First-principles data

Task: estimate the r2SCANh result for Zr2Pt3S5Se5 (P3m1).
Answer: theoretical widest gap near the Fermi level 0.745 eV and theoretical gap between filled and empty levels 0.745 eV

Q: What does HSE06 hybrid DFT give for As substituting for Te in ordered Mg0.25Cd0.25Zn0.5Te (I-42m, No. 121) (site fraction 1/16)?
A: The theoretical widest gap near the Fermi level is 1.908 eV and the theoretical gap between filled and empty levels is 0.000 eV.

Task: estimate the HSE06 hybrid DFT result for a neutral Cl self-interstitial in caesium tetrachloroferrate(III) (Pnma, No. 62) (24-atom supercell).
Answer: theoretical widest gap near the Fermi level 1.531 eV, theoretical gap between filled and empty levels 1.531 eV, net spin moment of the cell 19 μB and largest spin moment on one atom 3.896 μB

Task: estimate the HSE06 hybrid DFT result for a substitutional Be impurity (site 2 of 3) in open-framework elemental silicon (Si24) (with 1.67% beryllium).
Answer: theoretical widest gap near the Fermi level 0.446 eV and theoretical gap between filled and empty levels 0.000 eV
When undoped Si (Cmcm) is measured, the band gap is 1.29 eV (powder, optical absorption edge).

Task: estimate the r2SCAN+D4 result for Sr2H3NO6 (P-62m, No. 189).
Answer: theoretical widest gap near the Fermi level 3.349 eV and theoretical gap between filled and empty levels 3.349 eV

Q: What does SG4 give for a neutral O interstitial in ZnIn2TiO6 (R3) (40-atom cell)?
A: The theoretical widest gap near the Fermi level is 2.393 eV and the theoretical gap between filled and empty levels is 2.393 eV.

Q: What does MS1 give for Br substituting for Se in KLi2SbSe4 (I-42m, No. 121) (site fraction 1/16)?
A: The theoretical widest gap near the Fermi level is 0.731 eV and the theoretical gap between filled and empty levels is 0.247 eV.

Q: What does HSE06 hybrid DFT give for monazite-type lanthanum chromate(V) (remark: doubtful)?
A: The theoretical widest gap near the Fermi level is 2.293 eV.

Q: What does AM05 give for a neutral vacant Al site (site 2 of 4) in ordered Ga0.125Al0.875N (Fmm2, No. 42) (48-atom supercell) (remark: doubtful: the moment doesn't fit the electron count, so bands are partly filled on this k-mesh)?
A: The theoretical widest gap near the Fermi level is 2.952 eV and the theoretical gap between filled and empty levels is 0.000 eV.